According to r2SCAN and r2SCAN+rVV10, Cs2SiAs2 in #72 has an εs of 9.2.
According to r2SCAN, CaZnOSe in #186 has an εs of 11.1.
According to PBEsol, Al2TeSe4 in I4/m has an εs of 16.9.
At the r2SCAN level, MgTi2O5 in #36 shows an εs of 32.8. Experiment gives MgTi2O5 (Cmcm) a static permittivity of 17.4 (powder, microwave dielectric measurement).